- Co13La6Sb (I4/mcm): r²SCAN net magnetic moment 1.02 μB/atom
- Sr2LaTi3H3O6 (P63/mmc): r²SCAN net magnetic moment 0.00 μB/atom
- PbSe2Ta (P-6m2): PBE+D3 net magnetic moment 0.00 μB/atom
- BaCo3La2O9 (P-3): r2SCAN+U net magnetic moment 0.33 μB/atom
- BiH3Pu3 (Pm-3n): r²SCAN net magnetic moment 2.57 μB/atom
- BaAg4Ga2 (I4/mmm): r²SCAN net magnetic moment 0.00 μB/atom
- FMoO35Pb12Ti11 (P4mm): r²SCAN net magnetic moment 0.00 μB/atom
- NdRh6Sb4 (P-6m2): r2SCAN+rVV10 (remark: 4f moments left out) net magnetic moment 0.00 μB/atom
- LaMn2Si2 (Imma): r²SCAN net magnetic moment 0.00 μB/atom; vs experiment: LaMn2Si2 (I4/mmm): net moment 0.688 μB/atom (give or take 0.08, the ferromagnetic component of a canted order, at 3 K, by neutron diffraction, on a powder)
- MnSe2O5 (C2/c), (001) surface, 10.2 Å film: r2SCAN+rVV10 net magnetic moment 0.62 μB/atom
- stannite-type Ag2GeS4Zn: r²SCAN net magnetic moment 0.00 μB/atom
- SrCu6As4 (P-6m2): optB86b-vdW net magnetic moment 0.00 μB/atom
- Ag2O6SbTa (R-3): r2SCAN+rVV10 net magnetic moment 0.00 μB/atom
- CoGa3Mg2 (P63/mmc): r²SCAN net magnetic moment 0.07 μB/atom
- Ba3IrO6Sr (R-3c): r²SCAN net magnetic moment 0.09 μB/atom
- ZnNi9O10 (P-1): r2SCAN+U net magnetic moment 0.00 μB/atom